- TcH (space group P63/mmc): r2SCAN calculated E_g 0.00 eV
- cubic BP, ε_[111] = +2.4%, uniaxial: PBE calculated E_g 1.19 eV; vs lab value: unstrained BP (F-43m): band gap = 2.0 eV (300 K)
- monoclinic Cs7AuC58 (space group #10), wavelength: 633, thickness: 10: r2SCAN smallest principal plasma frequency ħω_p 0.80 eV, ratio of the second-largest to the largest principal plasma energy 0.91, spectral width of the transparent region above the lowest plasmon frequency 0.66 eV, reflectivity R(λ = 633 nm) 28 %, localised surface plasmon Q factor (−ε_1/ε_2) for 633 nm light 0.00, lightness index L* 36
- trigonal Tl2S (space group #164): HSE06+D3 E_f -0.33 eV/atom; vs lab value: Tl2S (R-3): formation enthalpy = -97.1 kJ/mol (298 K)
- tetragonal Sr2AlHO3 (space group #107): r2SCAN crystallographic density D_x 4.61 g cm⁻³, decomposition energy ΔE_d (compound minus competing phases) 19 meV per atom, E_coh 5.24 eV/atom
- rock-salt ScSb (space group Fm-3m): LDA electronic density of states near the Fermi level (within about 0.4 eV) 0.217 states/eV per atom
- orthorhombic Tl2UO4 (space group #64): r2SCAN crystallographic density D_x 8.64 g cm⁻³, decomposition energy ΔE_d (compound minus competing phases) -10 meV per atom, E_coh 5.27 eV/atom
- β-SnF2 (space group P212121): r2SCAN+rVV10 E_f -2.43 eV/atom; vs lab value: SnF2 (monoclinic, C2/c): formation enthalpy = -649 kJ/mol
- Cr2Ta4O13 (space group C2/m): PBE crystallographic density D_x 6.82 g cm⁻³, decomposition energy ΔE_d (compound minus competing phases) 4 meV per atom, E_coh 6.89 eV/atom
- InP, -2.25% [001] uniaxial strain, lateral dimensions fixed: PBEsol average distance from each atom to its closest neighbor 2.527 Å, d_min(In–first shell) 2.527 Å, first-shell In bond distance (max.) 2.527 Å
- Li2CaTeI2 (space group R3m): r2SCAN+rVV10 with independent particles and HSE06's gap, at 589 nm birefringence Δn at 589 nm for a photon energy below the direct gap 0.018, sub-direct-gap refractive index n(589 nm) 2.10
- rhombohedral CsTaWO6 (space group #160): r2SCAN crystallographic density D_x 7.54 g cm⁻³, decomposition energy ΔE_d (compound minus competing phases) 301 meV per atom, E_coh 6.16 eV/atom
- orthorhombic La3MnSi6 (space group #63): r2SCAN crystallographic density D_x 5.09 g cm⁻³, decomposition energy ΔE_d (compound minus competing phases) 5 meV per atom, E_coh 4.98 eV/atom, density of states at the Fermi energy 0.46 per eV per atom
- rhombohedral Ba2La2N3Br (space group #166): r2SCAN+rVV10 frequency of the softest optical mode at the Brillouin-zone center -146 cm-1, highest Γ-point phonon frequency including LO–TO splitting 462 cm-1
- Rb2Te3 (space group Pnma): r2SCAN ε(0) 11.1
- ZnSe: PBEsol K_0 66 GPa; vs lab value: bulk modulus = 64 GPa
- tetragonal Ta3Os (space group #123): r2SCAN volume per atom 16.9 A^3/atom
- monoclinic TlAgI4 (space group #5): PBE net magnetic moment μ 0.00 Bohr magnetons per atom
- SrTl2 (space group P63/mmc): r2SCAN with the coupling to phonons Sommerfeld constant γ from r2SCAN 1.91 mJ/(mol K²)
- cubic GaNb4S8 (space group #216): PBE crystallographic density D_x 4.54 g cm⁻³, decomposition energy ΔE_d (compound minus competing phases) 35 meV per atom, E_coh 5.27 eV/atom, density of states at the Fermi energy 0.51 per eV per atom
- monoclinic Rh7Sb8 (space group #12): PBE volume per atom 20.2 A^3/atom
- orthorhombic Mn3HF5 (space group #31), start: HSE06: spin-polarised G0W0 from HSE06 (with PBEsol+U's spin-orbit coupling added) SOC-corrected G₀W₀ bandgap (HSE06 starting point) 7.29 eV, splitting between majority- and minority-spin CBMs (HSE06-based G0W0, SOC included) 0.00 eV, HSE06+G0W0+SOC energy of the lowest empty d level relative to the conduction band minimum 0.06 eV
- gersdorffite (NiAsS) (space group #198): PET-OMAD-S (machine-learned potential) K_0 119 GPa
- orthorhombic Na4SeSO8 (space group #22), ε_[100] = -1.2%, uniaxial: HSE06+D3(BJ) calculated smallest valence-to-conduction band gap at the same k-point 5.991 eV
- CrNbN2 (space group P-6m2): PBEsol E_f -0.89 eV/atom
- (010) orthorhombic ZrHfO4 surface (space group #59), 3.5 Å thin film: MACE-MPA-0 (machine-learned potential) γ_surf 0.83 J/m²
- hexagonal Be (space group #194), at p = 6 GPa: r2SCAN+D4 volume per atom 7.5 A^3/atom; vs lab value: Be (P63/mmc) at ambient pressure: volume = 8.11 Å³/atom (diffraction)
- orthorhombic CeFe2AsN (space group #63): r2SCAN net magnetic moment μ 0.07 Bohr magnetons per atom
- monoclinic NaFeO(SO4) (space group #15): r2SCAN crystallographic density D_x 3.46 g cm⁻³, decomposition energy ΔE_d (compound minus competing phases) 56 meV per atom, E_coh 4.56 eV/atom
- orthorhombic YZn3 (space group #62): r2SCAN degree of current spin polarization (negative when minority-spin dominated) 0.0 %, ħω_p (minimum over directions) 3.19 eV, ω_p (maximum over directions) 4.23 eV, ρλ 17.7 10⁻¹⁶ Ω m², best-axis ρλ product 14.0 10⁻¹⁶ Ω m², product of bulk resistivity and mean free path along the least favourable axis 25.2 10⁻¹⁶ Ω m²
- trigonal Hf5Zr4C (space group #164): r2SCAN crystallographic density D_x 9.99 g cm⁻³, E_coh 6.39 eV/atom, density of states at the Fermi energy 0.99 per eV per atom
- cubic BaSr3Cl8 (space group #221): PBE volume per atom 30.6 A^3/atom